- Sr2PdAuIn4 (Amm2): r²SCAN energy above hull 4 meV/atom, cohesive energy 3.25 eV/atom, states at Fermi level 0.38 per eV per atom, unenhanced Sommerfeld coefficient 7.12 mJ/(mol K²), density 7.71 g/cm³, formation energy with spin-orbit coupling -0.673 eV/atom
- RuTlTeO6 (P312): PBEsol+DMFT electronic heat capacity coefficient γ 62.460 mJ/(mol K²)
- Ru5NiSi6 (C2/m), +1% [010] uniaxial strain: PBEsol+DMFT electronic heat capacity coefficient γ 17.21 mJ/(mol K²)
- amorphous Se54Si46: r²SCAN+rVV10 (remark: a learned potential made the glass) vibrational entropy at 300 K 3.78 k_B per atom, zero-point energy 43.2 meV/atom
- Hg-1223 (Hg1223) (Ba2Ca2Cu3HgO8): r²SCAN isochoric heat capacity (50 K) 75 J/(mol K), isochoric heat capacity (100 K) 178 J/(mol K), isochoric heat capacity (200 K) 293 J/(mol K), isochoric heat capacity (298 K) 339 J/(mol K), isochoric heat capacity (600 K) 382 J/(mol K), isochoric heat capacity (1000 K) 392 J/(mol K)
- triiron boride (Fe3B) (Pnma), (010) in-plane biaxial strain of +1%: PBEsol+DMFT electronic heat capacity coefficient γ 48.96 mJ/(mol K²)
- β-digallium triselenide (Ga2Se3): r²SCAN isochoric heat capacity (50 K) 43.0 J/(mol K), isochoric heat capacity (100 K) 81.5 J/(mol K), isochoric heat capacity (200 K) 110.0 J/(mol K), isochoric heat capacity (298 K) 117.5 J/(mol K), isochoric heat capacity (600 K) 123.0 J/(mol K), isochoric heat capacity (1000 K) 124.0 J/(mol K); vs lab value: Ga2Se3 (α, F-43m): heat capacity = 116.3 J/(mol K) (298 K)
- WRuGe2 (Fm-3m): PBEsol+DMFT electronic heat capacity coefficient γ 11.584 mJ/(mol K²)
- MnRhO4 (P2_1/c): r²SCAN+U energy above hull 21 meV/atom, states at Fermi level 0.11 per eV per atom, unenhanced Sommerfeld coefficient 1.62 mJ/(mol K²), density 6.24 g/cm³
- V3GaC2 (P6_3/mmc): a learned potential, harmonic, at constant volume, without any electrons' part, on a structure that the potential relaxed and DFT didn't harmonic heat capacity at 298 K by a learned potential 111.0 J/(mol K)
- Li4Sr2CaSb4 (Immm): r²SCAN energy above hull 1 meV/atom, cohesive energy 3.04 eV/atom, states at Fermi level 0.09 per eV per atom, unenhanced Sommerfeld coefficient 2.3 mJ/(mol K²), density 4.38 g/cm³, formation energy with spin-orbit coupling -1.025 eV/atom
- FeCo3B4 (Pm), -1.5% [010] uniaxial strain: PBEsol+DMFT electronic heat capacity coefficient γ 29.416 mJ/(mol K²)
- MnAu6 (P4/mmm): r²SCAN energy above hull 70 meV/atom, cohesive energy 3.47 eV/atom, states at Fermi level 0.31 per eV per atom, unenhanced Sommerfeld coefficient 5.18 mJ/(mol K²), density 15.79 g/cm³, formation energy with spin-orbit coupling -0.078 eV/atom
- Zr5NiSb3 (P6_3/mcm): ab initio molecular dynamics (r²SCAN, at a learned potential's melting point) heat of fusion by ab initio dynamics 313.2 kJ/mol, change of volume on melting 9.5 %, volume of the crystal at the calculated melting point, by ab initio dynamics 22.35 Å³ per atom, density of the melt at the calculated melting point, by ab initio dynamics 6.63 g/cm³, mean diffusion coefficient of the melt's atoms at the calculated melting point, by ab initio dynamics 1.6 10⁻⁵ cm²/s, density of states at the Fermi level of the melt at the calculated melting point, by ab initio dynamics 0.89 per eV and atom
- Ba2SrRuO6 (I4/m): PBEsol+DMFT electronic heat capacity coefficient γ 67.75 mJ/(mol K²)
- Mn2SnS4 (Fd-3m): r²SCAN energy above hull 51 meV/atom, cohesive energy 3.88 eV/atom, states at Fermi level 0.04 per eV per atom, unenhanced Sommerfeld coefficient 0.70 mJ/(mol K²), density 4.02 g/cm³, formation energy with spin-orbit coupling -0.798 eV/atom; vs lab value: Mn2SnS4 (tetragonal): density = 4.15 g/cm³ (calculated from X-ray cell)
- Y2Pd3CuGe4 (P-4m2): r²SCAN energy above hull 42 meV/atom, cohesive energy 4.72 eV/atom, states at Fermi level 0.39 per eV per atom, unenhanced Sommerfeld coefficient 9.2 mJ/(mol K²), density 7.85 g/cm³
- Fe4TiSi3 (P4/mmm): PBEsol+DMFT electronic heat capacity coefficient γ 3.568 mJ/(mol K²)
- MgVN2 (R-3m), (10-10) slab, 6.7 Å thin film: PBEsol+DMFT electronic heat capacity coefficient γ 11.596 mJ/(mol K²)
- cuprous selenide (Cu2Se) (P4_32_12): r²SCAN, harmonic, at constant volume harmonic heat capacity at 298 K by r2SCAN 71.7 J/(mol K); vs lab value: Cu2Se (phase not stated): heat capacity = 88.7 J/(mol K) (298 K)
- LaAlSi (P-6m2): r²SCAN energy above hull 13 meV/atom, cohesive energy 4.80 eV/atom, states at Fermi level 0.23 per eV per atom, unenhanced Sommerfeld coefficient 1.59 mJ/(mol K²), density 4.64 g/cm³
- InMoN2 (R-3m): PBEsol+DMFT electronic heat capacity coefficient γ 6.776 mJ/(mol K²)
- rock-salt SrS (Fm-3m): r²SCAN+rVV10 isochoric heat capacity (50 K) 13.8 J/(mol K), isochoric heat capacity (100 K) 32.0 J/(mol K), isochoric heat capacity (200 K) 44.0 J/(mol K), isochoric heat capacity (298 K) 47.2 J/(mol K), isochoric heat capacity (600 K) 49.2 J/(mol K), isochoric heat capacity (1000 K) 49.6 J/(mol K); vs lab value: heat capacity = 48.7 J/(mol K) (298.15 K, evaluated compilation)
- PdPt2NiGe2 (P3m1): PBEsol+DMFT electronic heat capacity coefficient γ 5.664 mJ/(mol K²)
- Mn3O5 (P-1): r²SCAN energy above hull 29 meV/atom, cohesive energy 5.01 eV/atom, states at Fermi level 0.09 per eV per atom, unenhanced Sommerfeld coefficient 1.68 mJ/(mol K²), density 5.04 g/cm³
- VTi2 (Fd-3m): PBEsol+DMFT electronic heat capacity coefficient γ 39.75 mJ/(mol K²)
- MnOCl3 (P42/mnm): r²SCAN+U+rVV10 energy above hull 271 meV/atom, states at Fermi level 0.41 per eV per atom, unenhanced Sommerfeld coefficient 4.80 mJ/(mol K²), density 3.00 g/cm³
- PdTeSe (Pmn2_1): PBEsol+DMFT electronic heat capacity coefficient γ 2.778 mJ/(mol K²)
- Zr4CuRh (P4/mmm): PBEsol+DMFT electronic heat capacity coefficient γ 8.994 mJ/(mol K²)
- Pb2MgSe3 (P-3m1): PBEsol lowest optical phonon at the zone centre (negative if imaginary) 50.77 cm⁻¹, mean linear thermal expansion coefficient at 300 K 17.85 10⁻⁶/K, thermal expansion coefficient across the c axis at 300 K 15.91 10⁻⁶/K, thermal expansion coefficient along the c axis at 300 K 21.74 10⁻⁶/K, mean Grüneisen parameter at 300 K 1.949, heat capacity at constant pressure at 300 K 150.48 J/(mol K)
- HfMoMn4 (F-43m): r²SCAN energy above hull 82 meV/atom, cohesive energy 4.16 eV/atom, states at Fermi level 0.64 per eV per atom, unenhanced Sommerfeld coefficient 9.06 mJ/(mol K²), density 9.20 g/cm³, formation energy with spin-orbit coupling -0.016 eV/atom
- La4NTeSe2 (Cmcm): r²SCAN+rVV10 energy above hull 72 meV/atom, cohesive energy 5.65 eV/atom, states at Fermi level 0.68 per eV per atom, unenhanced Sommerfeld coefficient 12.80 mJ/(mol K²), density 6.24 g/cm³, formation energy with spin-orbit coupling -1.941 eV/atom